Simulation summary

- tetragonal BaGa5Si3 (space group #129): r2SCAN V/N 22 A^3/atom
- TiSn(PO4)2 (space group P21/m): r2SCAN V/N 13 A^3/atom
- triclinic W2SnTe2S2Se2 (space group #1): rev-vdW-DF2 V/N 24 A^3/atom
- trigonal Mo2N (space group #162): LDA V/N 12 A^3/atom [observed: Mo2N (I41/amd): volume = 11.76 Å³/atom (diffraction)]
- orthorhombic SrGaAlTe2S2 (space group #30): WC V/N 27 A^3/atom
- orthorhombic TiNbNi6 (space group #25): r2SCAN V/N 12 A^3/atom
- orthorhombic TiTa2SbTe6 (space group #42): r2SCAN+rVV10 V/N 24 A^3/atom
- Mo2FeCoIr4 (space group Pmmm), 2 + 2 superlattice: MACE-MPA-0 (machine-learned potential) V/N 14 A^3/atom
- orthorhombic YMo2SiC (space group #63): r2SCAN V/N 16 A^3/atom
- rhombohedral RbAuF6 (space group #166): CAM-B3LYP V/N 17 A^3/atom
- BaCu2GeS4 (space group P3121): BLYP V/N 24 A^3/atom [observed: BaCu2GeS4 (P31): volume = 21.65 Å³/atom (diffraction)]
- monoclinic BaSrAg2Se3 (space group #8): N12 V/N 27 A^3/atom
- Cs2Nb3O5F7 (space group C2/c): r2SCAN V/N 18 A^3/atom
- NaRh2NbO6 (space group P63/m): r2SCAN V/N 11 A^3/atom
- hexagonal Rb2TcH9 (space group #189): r2SCAN V/N 14 A^3/atom
- trigonal Ca3BiTe2 (space group #164): r2SCAN+rVV10 V/N 33 A^3/atom
- Sc3AgS (space group Pnma): r2SCAN V/N 21 A^3/atom
- orthorhombic ScTaO4 (space group #65): r2SCAN V/N 12 A^3/atom
- hexagonal Sc3NiAl5 (space group #189): r2SCAN V/N 18 A^3/atom
- orthorhombic Ag8CuNi (space group #65), (001)-plane biaxial strain: -3%: HSE06 V/N 16 A^3/atom
- cubic Fr2AgAsCl6 (space group #225), (001)-plane biaxial strain: -1.2%: r2SCAN V/N 29 A^3/atom
- cubic Mg6TiO8 (space group #225), -1% axial strain in the [001] direction: rigid-ion Morse (force field) V/N 10 A^3/atom
- tetragonal ScRuPtSn (space group #119): OFR2 V/N 17 A^3/atom
- monoclinic Sr2CeCu2Se5 (space group #12): r2SCAN V/N 25 A^3/atom